DFT results

At the r2SCAN+rVV10 level, I₄NaO₁₂Y (No. 9) shows a V/N of 14.8 Å^3/atom. Experiment gives it a volume of 15.15 Å³/atom (293 K, diffraction).